Computed values

PBE predicts that BaPt5 (P6/mmm) (-1.5% biaxial strain in the (0001) plane) has a calculated band gap of 0.0 eV.
r2SCAN+rVV10 predicts that trigonal TlC6F (P3m1) has a calculated band gap of 0.1 eV.
HSE06 predicts that Li10Zr6S17 (C2/m) has a calculated band gap of 1.9 eV.
PBE gives cubic Hf3NbC4 (Pm-3m) a calculated band gap of 0.0 eV.
HSE06@PBE predicts that hexagonal MgZnO2 (P-6m2) (-3% biaxial strain in the (0001) plane) has a calculated band gap of 3.3 eV. In experiments on Mg0.5Zn0.5O (alloy), the band gap is 4.5 eV (film, metastable solid solution).
r2SCAN predicts that K2TaNbO6 (R3m) has a calculated band gap of 2.6 eV. When KTa0.5Nb0.5O3 (alloy) is measured, the band gap is 3.6 eV.
PBE predicts that orthorhombic SrCrHO2 (C2221) has a calculated band gap of 1.0 eV.
PBEsol predicts that tetragonal TiRuAgAl (I-4m2) has a calculated band gap of 0.0 eV.
GLLB-SC predicts that trigonal GaAl2N3 (P-3m1) has a calculated band gap of 5.0 eV. When GaAl2N3 (alloy, P63mc) is measured, the band gap is 4.87 eV (film, optical transmittance and reflectance).
HSE06 gives monoclinic MgO2H2(O2) (P21/c) a calculated band gap of 5.4 eV.
LDA gives a freestanding sheet of Si3H (two layers, parallel, H over Si) a calculated band gap of 0.8 eV.
r2SCAN predicts that tetragonal KAgMg2F6 (I-42m) has a calculated band gap of 3.7 eV.